DFT results

Within PET-OMat-S (machine-learned potential), LiRh2Al (Fm-3m) (on the lattice of MnRh2Al) is found to have a frequency of the lowest Γ-point optical mode (negative values denote imaginary frequencies) of 147.1 cm⁻¹.
Cs2TlBiF6 (Fm-3m) was studied in r2SCAN shifted to the HSE06 gap, where its E_onset (direct absorption, α = 10/μm) equals 4.67 eV, its optical absorption coefficient for vertical transitions at a wavelength of 589 nm equals 0.00 per μm and its ideal solar cell efficiency η (thickness L = 0.5 μm, direct absorption) equals 0.1 %.
Within HSE06, Sn2GeSi2 (R-3m) (remark: doubtful) is found to have a theoretical lowest direct bandgap of 0.452 eV.
BaMg6Ga2 (P4/mmm) was studied in r²SCAN, where its bulk resistivity times mean free path along the axis where the product is largest equals 17.0 ×10⁻¹⁶ Ω m².
Within r²SCAN, Lu3TlC (Pm-3m) is found to have an opaque-surface solar absorptance α_sol of 54 %, a visible light transmittance of a 10 nm film of 26 % and a mean interband ε″ (800–2500 nm) of 16.
Sr2PdSn2 (C2/m) was studied in r²SCAN, where its interband contribution to ε2 at 3 eV equals 7.5 and its interband contribution to ε2 at 5 eV equals 5.1.
Within GGA-PBEsol, Fe3Zn (R-3m) is found to have a magnetic moment of 0.9 μB/atom.
Within r²SCAN, ordered GaTe0.5Se0.5 (Ima2) ((001) biaxial strain, ε = -1.5%) is found to have a theoretical energy band gap of 0.4 eV. Measurements on GaTe0.5Se0.5 (alloy, monoclinic, C2/m) find a band gap of 1.8 eV (nanostructure, photoluminescence).
CaMg10Ag2 (Fmmm) was studied in r²SCAN, where its C44 equals 34.8 GPa, its C55 equals 15.1 GPa and its C66 equals 20.7 GPa.
Ti3Ga (I4/mmm) was studied in r²SCAN, where its number of electrons in occupied 3d states per Ti atom equals 2.9, its band center ε_3d − EF of occupied Ti states equals -1.26 eV, its number of electrons in occupied 4s states per Ga atom equals 1.2, its band center ε_4s − EF of occupied Ga states equals -6.92 eV, its number of electrons in occupied 4p states per Ga atom equals 2.7 and its band center ε_4p − EF of occupied Ga states equals -2.53 eV.
Within r²SCAN, NaAmO2 (I4_1/amd) is found to have a Drude plasma frequency of 1.95 eV, a root mean square (RMS) electron velocity on the Fermi surface of 2.40 ×10⁵ m/s, an electrical resistivity times electron MFP of 31.9 ×10⁻¹⁶ Ω m², a smallest principal plasma frequency of 1.08 eV, a largest principal plasma frequency of 2.26 eV and a resistivity–mean free path product along the best axis of 24.2 ×10⁻¹⁶ Ω m².
Within HSE06, Ga3AsTeSe2 (Cm) is found to have a theoretical energy band gap of 0.8 eV.